{"compound": "Rb₂NaNbS₄", "space_group": "#70", "method": "DFT-HSE06", "calculated band gap [eV]": 3.40}
{"compound": "TaF₅", "space_group": "#12", "method": "r2SCAN+rVV10", "energy above hull [meV/atom]": 0.0, "cohesive energy [eV/atom]": 5.62, "density [g/cm³]": 5.77, "formation energy with spin-orbit coupling [eV/atom]": -3.485, "experimental value": "density 4.981 g/cm³ (288 K, printed as specific gravity), formation enthalpy -1903.7 kJ/mol (298 K)"}
{"compound": "SrReN₃", "space_group": "#15", "method": "DFT-r2SCAN", "electron density of states mass [m_e]": 4.5, "effective density of conduction states at 300 K [per cm³]": 2.4e+20, "distance to the next conduction band [eV]": 0.03, "hole mass [m_e]": 7.7, "hole density of states mass [m_e]": 9.4, "effective density of valence states at 300 K [per cm³]": 7.2e+20}
{"compound": "cubic Ag(100)/trigonal SrZn₂P₂(10-11) interface, fit 2", "method": "r2SCAN+rVV10", "remark": "this method failed a lab check: work of separation", "work of separation [J/m²]": 1.01}
{"compound": "Pr3Pt3Sb4", "space_group": "I-43d", "method": "DFT-r2SCAN", "electrons per atom (filled shells, Sb 5p)": 3.5, "band centre from the Fermi level (filled shells, Sb 5p) [eV]": -2.71}
{"compound": "CuCdSi₃As₅", "space_group": "#1", "method": "r2SCAN+rVV10", "density [g/cm³]": 4.87, "energy above competing phases [meV/atom]": 19, "cohesive energy [eV/atom]": 3.64}
{"compound": "Sc4GaSiC2", "space_group": "P-6m2", "method": "DFT-r2SCAN", "elastic constant (C11) [GPa]": 202, "elastic constant (C12) [GPa]": 62.5, "elastic constant (C13) [GPa]": 40.2, "elastic constant (C33) [GPa]": 223, "elastic constant (C44) [GPa]": 56.9}
{"compound": "CuMg₂GaS₄", "space_group": "#121", "method": "DFT-r2SCAN", "bulk modulus [GPa]": 70}
{"compound": "La4As2TeSe", "space_group": "P2/m", "method": "r2SCAN+rVV10", "mean Bader basin volume (La) [Å³]": 23.6, "mean Bader basin volume (As) [Å³]": 35.3, "mean Bader basin volume (Te) [Å³]": 41.1, "mean Bader basin volume (Se) [Å³]": 35.5}
{"compound": "SrO₂", "space_group": "#62", "method": "DFT-r2SCAN", "calculated smallest direct gap [eV]": 3.294}
{"compound": "MnSi₂B₂O₈", "space_group": "#163", "method": "PBEsol+DMFT at 600 K", "magnetic ions' share of the states at the poorer edge of the gap by DMFT, taken as 0 if there is no gap or a wide band sets it [%]": 68}
{"compound": "Nb₆Mo₅Ge", "space_group": "#71", "method": "DFT-r2SCAN", "width of hyperbolic range [eV]": 0.00, "mean interband ε2 from 800 to 2500 nm": 59}
{"compound": "ZnS", "space_group": "P3m1", "method": "DFT-r2SCAN", "electron effective mass [electron masses]": 0.23, "experimental value": "ZnS (phase not stated): electron mass 0.27 m_e (300 K, zincblende and wurtzite not distinguished)"}
{"compound": "Sc15Os5C19", "space_group": "Cm", "method": "r2SCAN+rVV10", "magnetic moment [μB per atom]": 0.00}
{"compound": "CsRbAg2Br6", "space_group": "I-4m2", "method": "optB88-vdW", "density of states within about 0.4 eV of the Fermi level [states/eV per atom]": 0.298}
{"compound": "Ca₄Cu", "space_group": "#2", "method": "DFT-r2SCAN", "density of states within about 0.4 eV of the Fermi level [states/eV per atom]": 0.889}
{"compound": "W(100) (Im-3m)/cubic Ni₃Ge(100) interface", "method": "r2SCAN+rVV10", "work of separation [J/m²]": 5.78, "shortest distance across [Å]": 2.33, "contact potential [eV]": -0.720}
{"compound": "MnCr2Se2S2", "space_group": "F-43m", "system": "at 300 K", "method": "DFT-r2SCAN", "frequency below which heat is carried in 100 nm grains (50%) [cm-1]": 62, "frequency below which heat is carried in 100 nm grains (90%) [cm-1]": 145}
{"compound": "BaZrO₃", "space_group": "#167", "method": "DFT-r2SCAN", "highest phonon frequency [cm-1]": 799, "mean phonon frequency [cm-1]": 279, "Debye temperature of the mean phonon frequency [K]": 536, "widest phonon gap [cm-1]": 148, "zero point energy [meV/atom]": 51.9, "isochoric specific heat at 298 K [J/(g K)]": 0.377, "experimental value": "BaZrO3 (Pm-3m): Debye temperature 544 K (from elastic constants, ultrasonic pulse echo)"}
{"compound": "CaLaAgSe₂S", "space_group": "#63", "method": "r2SCAN + SOC", "valence split off energy [eV]": 0.16, "valence spin splitting [meV]": 0.00, "valence spin splitting coefficient α [eV Å]": 0.00, "conduction spin splitting [meV]": 0.00, "conduction spin splitting coefficient α [eV Å]": 0.00}
{"compound": "RuIr₆Cu", "space_group": "#123", "method": "DFT-r2SCAN", "unscreened plasma energy of free electrons [eV]": 5.82, "least unscreened plasma energy over polarisations [eV]": 4.79, "plasmonic quality −ε1/ε2 at 633 nm": 0.77, "sunlight absorbed by an opaque piece [%]": 22, "daylight through a 10 nm film [%]": 9, "width of hyperbolic range [eV]": 0.00}
{"compound": "CaIr(BO₃)₂", "space_group": "#148", "method": "DFT-r2SCAN", "calculated least direct gap [eV]": 0.56}
{"compound": "Mg₃ZrPd₁₂", "space_group": "#123", "method": "DFT-r2SCAN", "nearest neighbours (Mg–Pd) [Å]": 2.77, "nearest neighbours (Pd–Pd) [Å]": 2.77, "nearest neighbours (Zr–Pd) [Å]": 2.80}
{"compound": "Pt₄GeSi", "space_group": "#123", "method": "DFT-r2SCAN", "formation energy [eV per atom]": -0.60}
{"compound": "ScTi₂SnN", "space_group": "#123", "method": "DFT-r2SCAN", "quadrupole coupling size (N) [MHz]": 0.665, "highest NQR line (N) [MHz]": 0.508}
{"compound": "cubic PtAl(100)/tetragonal AgInS₂(110) interface", "method": "r2SCAN+rVV10", "remark": "this method failed a lab check: work of separation", "work of separation [J/m²]": 1.30}
{"compound": "V₃As₂O₉", "space_group": "#100", "method": "r2SCAN+U", "remark": "the magnetic order is undecided", "largest atomic moment [μB]": 0.71, "magnetisation [T]": 0.06, "lead of parallel spins over the best other order [meV per magnetic atom]": -6}
{"compound": "PbCO₃", "space_group": "#59", "system": "at 8 GPa", "method": "revTPSS", "electron effective mass [electron masses]": 1.18}
{"compound": "Sr₃Al₂Ge₄", "space_group": "#12", "system": "(001) face", "method": "DFT-r2SCAN", "surface energy [J/m²]": 0.68}
{"compound": "BiCu₂O₂(PO₄)", "space_group": "#62", "method": "DFT-r2SCAN", "vibrational free energy (50 K) [meV/atom]": 73, "vibrational free energy (100 K) [meV/atom]": 71, "vibrational free energy (200 K) [meV/atom]": 61, "vibrational free energy (298 K) [meV/atom]": 43, "vibrational free energy (600 K) [meV/atom]": -45, "vibrational free energy (1000 K) [meV/atom]": -216}
{"compound": "half-Heusler TaRhSn", "system": "valence-band holes", "method": "r2SCAN + SOC", "remark": "The undoped crystal's own electrons and holes change the coefficient by 10 μV/K or more up to 10¹⁸ per cm³ at 900 K, and the second set's often at heavier doping and lower temperature too. Those values hang on the gap, and on giving electrons and holes the same relaxation time. HSE06 gives these bands a gap of 1.45 eV", "Seebeck coefficient at 900 K (doping 1e+18 per cm³) [μV/K]": 621, "Seebeck coefficient at 900 K (doping 1e+19 per cm³) [μV/K]": 668, "Seebeck coefficient at 900 K (doping 1e+20 per cm³) [μV/K]": 474, "Seebeck coefficient at 900 K (doping 1e+21 per cm³) [μV/K]": 282}
{"compound": "Tl3TeBr", "space_group": "C2/m", "system": "+3% biaxial strain in the (100) plane, other dimensions held", "method": "DFT-PBEsol", "lowest optical phonon at the zone centre (negative if imaginary) [cm⁻¹]": 16.39}